Simulation summary

## RbSbO2 (C2/c)
r²SCAN results
formation enthalpy: -1.63 eV/atom

## PbPtSe (lead platinum selenide) (P2_13)
r²SCAN results
formation enthalpy: -0.46 eV/atom

## Ba3 F2 Mn2 O5 (I4/mmm)
r2SCAN+U results
formation enthalpy: -2.94 eV/atom

## Tl3AuO6 (thallium gold oxide) (P-1)
r²SCAN results
formation enthalpy: -0.62 eV/atom

## Al2 Ge2 O7 (C2/c)
r2SCAN+rVV10 results
formation enthalpy: -2.52 eV/atom

## S3 Sc2 Se1 Sn1 (Cm)
GGA-PBEsol results
formation enthalpy: -1.47 eV/atom

## YNiP2 (P4/nmm)
r²SCAN results
formation enthalpy: -1.07 eV/atom

## ScRuNiIn (F-43m)
GAM results
formation enthalpy: -0.35 eV/atom

## Ge1 Ru2 Si1 (P2_1)
r2SCAN+SOC results
formation enthalpy: -0.44 eV/atom

## Ge2 O4 Pt1 (P2_1/c)
rev-vdW-DF2 results
formation enthalpy: -1.10 eV/atom

## BaZn2O3 (barium zinc oxide) (Immm)
GGA-PBEsol results
formation enthalpy: -1.87 eV/atom

## B2 RuGa
r²SCAN results
formation enthalpy: -0.33 eV/atom
observed: formation enthalpy = -70.8 kJ/mol (powder, high-temperature direct synthesis calorimetry)

## Rb2AcScS4 (rubidium actinium scandium sulfide) (P2/m)
r2SCAN+rVV10 results
formation enthalpy: -2.03 eV/atom

## Zr-Ti-Cu compound Zr3TiCu2 (P4mm)
r²SCAN results
formation enthalpy: -0.11 eV/atom

## Co3C (R-3c)
r²SCAN results
formation enthalpy: 0.20 eV/atom
observed: Co3C (Pnma): formation enthalpy = 3.95 kcal/mol, or 0.0428 eV/atom (298 K)

## Br1 F2 Rb1 (R-3m)
r²SCAN results
formation enthalpy: -1.92 eV/atom